{"formula": "C7H9N", "sg": "C2/c", "experiment": "volume = 9.41 Å³/atom (150 K, diffraction)", "xc": "rVV10", "remark": "doubtful: two programs disagree under rVV10", "volume per atom [Å^3/atom]": 8.7}
{"formula": "spinel ZnCo2O4", "xc": "PBE+D3", "ΔE_f [eV per atom]": -1.23}
{"formula": "K2PaNbO6", "sg": "P4mm", "xc": "r²SCAN", "m* of holes parallel to the (001) plane [mₑ]": 1.8}
{"formula": "V6GeAs", "sg": "Pm-3", "xc": "isotropic Eliashberg theory in r2SCAN", "superconducting critical temperature T_c (isotropic Migdal–Eliashberg, r2SCAN) [K]": 13.9}
{"formula": "Mg3MoO6", "sg": "R3", "case": "electron carriers", "xc": "r2SCAN+SOC", "thermoelectric power (TEP) at 900 K with doping of 1e+18 per cubic centimetre [μV/K]": -846, "thermoelectric power (TEP) at 900 K with doping of 1e+19 per cubic centimetre [μV/K]": -647, "thermoelectric power (TEP) at 900 K with doping of 1e+20 per cubic centimetre [μV/K]": -449, "thermoelectric power (TEP) at 900 K with doping of 1e+21 per cubic centimetre [μV/K]": -251}
{"formula": "Ag4Br5F2", "sg": "C2/m", "xc": "r2SCAN+rVV10", "exfoliation energy [meV/Å²]": 21.1, "E_exf per atom [meV/atom]": 47, "Fermi-level DOS of the isolated layer [per eV per atom]": 0.41, "monolayer work function [eV]": 6.23, "monolayer total magnetic moment [μB per formula unit]": 0.36}
{"formula": "AgZn2AlTe4", "sg": "I-42m", "xc": "r2SCAN+rVV10", "frequency of the most intense infrared-active mode [cm^-1]": 306, "IR intensity of the strongest mode [km/mol per formula unit]": 483, "total IR intensity per unit volume [km/mol per Å³]": 5.98, "IR intensity ratio I_max/ΣI [%]": 35, "maximum phonon frequency ω_max at the Gamma point (no NAC) [cm^-1]": 316}
{"formula": "Nb6AlTe", "sg": "Pm-3", "xc": "r²SCAN", "wavelength of the reflectance dip [nm]": 540, "reflectivity at the bottom of the spectral dip [%]": 54}
{"formula": "U3WN8", "sg": "Pm-3m", "xc": "PBEsol", "bulk modulus K [GPa]": 286}
{"formula": "Co4Al", "sg": "I4/m", "xc": "r²SCAN", "perceptual lightness L*": 80, "a*": 2, "color parameter b*": 1, "CIE 1976 a,b chroma": 2}
{"formula": "Ba3CaGe2", "sg": "Ibam", "case": "holes", "xc": "r2SCAN+SOC", "remark": "The undoped crystal's own electrons and holes change the coefficient by 10 μV/K or more up to 10¹⁸ per cm³ at 300 K, up to 10¹⁹ at 600 K and up to 10²⁰ at 900 K, and the second set's often at heavier doping and lower temperature too. Those values, of which some even have their sign reversed, hang on the gap, and on giving electrons and holes the same relaxation time. r2SCAN usually makes a gap too narrow. HSE06 gives these bands a gap of 0.33 eV", "maximum power factor divided by relaxation time at 300 K [×10¹⁰ W/(m K² s)]": 6.1, "maximum power factor divided by relaxation time at 600 K [×10¹⁰ W/(m K² s)]": 16, "maximum power factor divided by relaxation time at 900 K [×10¹⁰ W/(m K² s)]": 23}
{"formula": "CuAu-I-type Ga2SbAs", "case": "O replacing As (O_As), under the most favorable growth conditions for the defect", "xc": "r2SCAN+rVV10 with HSE06 band edges", "remark": "further charges may be stable", "formation energy with the Fermi level at midgap [eV]": 2.56}
{"formula": "Ag5Se2F", "sg": "Cm", "xc": "r²SCAN", "electric field gradient V_zz at Se [×10²¹ V/m²]": 19.1, "Se quadrupolar asymmetry parameter η_Q": 0.49, "electric field gradient V_zz at F [×10²¹ V/m²]": 7.33, "F quadrupolar asymmetry parameter η_Q": 0.94}
{"formula": "Mn(HSO4)2", "sg": "P21/c", "xc": "r2SCAN+U", "magnitude of C_Q(H) [MHz]": 0.216, "highest-frequency H NQR line [MHz]": 0.171, "electric field gradient V_zz at S [×10²¹ V/m²]": 4.01, "S quadrupolar asymmetry parameter η_Q": 0.22, "magnitude of C_Q(S) [MHz]": 6.74, "highest-frequency S NQR line [MHz]": 3.39}
{"formula": "Hg3ZrTe2Br6", "sg": "C2/m", "xc": "r2SCAN+rVV10", "first-neighbor distance r(Zr–Br) [Å]": 2.63, "first-neighbor distance r(Hg–Te) [Å]": 2.71}
{"formula": "Ru3Si", "sg": "Fm-3m", "xc": "PBEsol+DMFT", "maximum dynamically screened moment of a d shell in the paramagnetic state [μB]": 0.722, "largest unscreened (instantaneous) d-shell local moment [μB]": 1.680, "quasiparticle mass renormalisation": 1.554}
{"formula": "PuBr3·6H2O", "sg": "P2/c", "xc": "r2SCAN+rVV10 shifted to the HSE06 gap", "589 nm refractive index along an indicatrix axis inclined at 22° to a": 1.61, "index of refraction along b at a wavelength of 589 nm": 1.62, "principal index of refraction at λ = 589 nm with vibration direction 59° from c": 1.63}
{"formula": "SiAsTe3(10-17) surface", "sg": "R-3", "case": "Te termination above Te (out of SiTe), Si (out of SiTe), As, Te and Te", "xc": "r2SCAN+rVV10", "scalar surface stress ½ Tr f (positive if tensile) [N/m]": 0.2}
{"formula": "HfTi3O5", "sg": "C2/m", "xc": "r2SCAN+U", "theoretical density [g/cm³]": 6.35, "energy relative to the most stable decomposition products [meV/atom]": 112, "density of states at the Fermi level [per eV per atom]": 0.15}
{"formula": "LiTlZrBr6", "sg": "P-31c", "xc": "r2SCAN+rVV10", "volume per atom [Å^3/atom]": 32.1}
{"formula": "HfFe6Ge6", "sg": "P6/mmm", "xc": "r²SCAN", "unscreened Drude plasma frequency ħω_p [eV]": 1.50, "lowest unscreened intraband plasma energy over electric-field directions [eV]": 1.28, "position of the lowest plasmon resonance [eV]": 19.17, "percentage of solar radiation absorbed by an opaque slab [%]": 45, "luminous transmittance of a 10 nm thick film [%]": 21, "energy width ΔE of the hyperbolic window [eV]": 0.00}
{"formula": "amorphous Ag5Te70Se25", "xc": "r2SCAN+rVV10", "remark": "a learned potential made the glass", "density (d) [g/cm³]": 5.738, "elastic modulus [GPa]": 20.695, "mean coordination number": 2.573, "bond length averaged over all bonds [Å]": 2.768, "formation energy E_f [eV per atom]": 0.101}
{"formula": "Ca8CoNi3", "sg": "Pm", "xc": "PET-OMat-S (machine-learned potential)", "bulk modulus K [GPa]": 24}
{"formula": "Y2SeF4", "sg": "R-3m", "xc": "r²SCAN", "bulk modulus K [GPa]": 116}
{"formula": "V6RuGa", "sg": "Pm-3", "xc": "r²SCAN", "ε_1 at 633 nm": -9.4, "imaginary part of the relative permittivity at 633 nm": 30}
{"formula": "Y6Sb2TeSe3", "sg": "C2/m", "xc": "r2SCAN+rVV10", "unscreened Drude plasma frequency ħω_p [eV]": 3.31, "lowest unscreened intraband plasma energy over electric-field directions [eV]": 2.83, "position of the lowest plasmon resonance [eV]": 15.67, "percentage of solar radiation absorbed by an opaque slab [%]": 54, "luminous transmittance of a 10 nm thick film [%]": 59, "energy width ΔE of the hyperbolic window [eV]": 0.00}
{"formula": "BaSr3SbBr5", "sg": "Imm2", "case": "-1.6% biaxial strain in the (010) plane", "xc": "PBEsol", "remark": "doubtful", "direction-averaged optical dielectric constant": 4.497, "directionally averaged long-wavelength refractive index": 2.121}
{"formula": "SrAsS3", "sg": "P21/c", "xc": "HSE06", "theoretical E_g [eV]": 3.19}
{"formula": "MgMoF6", "sg": "P-31c", "xc": "r2SCAN+U", "valence-band separation E_v1 − E_v2 within the VBM spin channel [eV]": 0.00}
{"formula": "I4/mmm TiAl3(001) on Fm-3m Au(111), fit 2", "xc": "r2SCAN+rVV10", "work of separation per unit area [J/m2]": 3.40, "minimum interfacial distance [Å]": 2.67, "contact potential difference [eV]": -0.886}
{"formula": "La3YZr4O14", "sg": "R-3m", "case": "holes", "xc": "HSE06+SOC", "maximum power factor divided by relaxation time at 300 K [×10¹⁰ W/(m K² s)]": 28, "maximum power factor divided by relaxation time at 600 K [×10¹⁰ W/(m K² s)]": 33, "maximum power factor divided by relaxation time at 900 K [×10¹⁰ W/(m K² s)]": 31}
{"formula": "TaV2W2Mo", "sg": "Amm2", "xc": "r2SCAN+SOC", "ΔE_f [eV per atom]": -0.07}